Calculated properties

## wurtzite ZnO (space group P63mc)
r2SCAN+D4 results
effective isotropic shear modulus μ: 41.1 GPa
effective isotropic Young modulus Y: 113 GPa
effective isotropic Poisson ratio: 0.377
C11: 212 GPa
C12: 132 GPa
C13: 117 GPa
experiment: shear modulus = 45 GPa (hexagonal, 293 K, polycrystal average from single-crystal data), Young's modulus = 123 GPa (298 K, isotropic average from single-crystal elastic constants), Poisson's ratio = 0.358 (single crystal), C11 = 209.7 GPa (zincite, single crystal, 298 K), C12 = 121.1 GPa (single crystal), C13 = 105.1 GPa (zincite, single crystal, 298 K)

## zinc-blende gallium antimonide (space group F-43m)
revPBE results
effective isotropic shear modulus μ: 28.4 GPa
effective isotropic Young modulus Y: 69.4 GPa
effective isotropic Poisson ratio: 0.220
C11: 68.4 GPa
C12: 27.8 GPa
C13: 27.8 GPa
experiment: shear modulus = 34.2 GPa (isotropic average of measured elastic constants), Young's modulus = 76 GPa (cubic, 298 K), Poisson's ratio = 0.31 (zincblende), C11 = 88.39 GPa (298 K, ultrasonic wave velocities), C12 = 40.3 GPa (cubic)